Calculated properties

crystal; space group; case; method; remark; volume [Å³ per atom]; experiment
Cd1 Hg5 S2 Se4; P1, no. 1; -; HSE06; -; 28; -
rhombohedral dibismuth triselenide; -; -; PET-OMAD-S+D3(BJ) (machine-learned potential); -; 27; volume = 28.38 Å³/atom (diffraction)
iron(IV) fluoride (FeF4); Cmmm, no. 65; +1.5% [100] uniaxial strain; rVV10; "not the ground state; doubtful: two programs disagree under rVV10"; 13; -
C8H20Cu2I2N4S4; P-1, no. 2; (010) biaxial strain, ε = +1.5%; rVV10; doubtful: the cell isn't fully relaxed; 12; unstrained C8H20Cu2I2N4S4 (P-1): volume = 12.75 Å³/atom (296 K, diffraction)
Ag1 Cu2 F8 Sc1; I-4, no. 82; (001) biaxial strain, ε = +3.6%; HSE06; -; 13; -
Co6 Fe1 Ni3; P4/mmm, no. 123; -; r2SCAN; -; 11; -
Ce6C2NCl3; C2/m; -; r2SCAN; -; 21; -
Al6 Ru1 Ti1; P4/mmm, no. 123; -; PBEsol; -; 15; -
La2 O6 U1; C2/m, no. 12; -; r2SCAN; -; 14; -
O12 Rh2 Y5; C2/m, no. 12; external pressure of 16 GPa; MACE-MPA-0 (machine-learned potential); -; 12; -
Ag2 Cd1 Ga2 S8 Zn3; P1, no. 1; +3% [010] uniaxial strain; SevenNet-0 (machine-learned potential); -; 22; -
Ni1 Pa1 Rh2; P4/mmm, no. 123; -; r2SCAN; -; 16; -
Sc2Mn2FeCo3C2; Fmmm; -; PBEsol; -; 11; -
K2 Pd1 Se10; Pbam, no. 55; -; r2SCAN-L; -; 30; -
Pd15 Th4 Zn1; P4/mmm, no. 123; -; r2SCAN; -; 18; -
D024 TiPd3; -; -; rev-vdW-DF2; -; 15; TiPd3 (Pm-3m): volume = 13.94 Å³/atom (diffraction)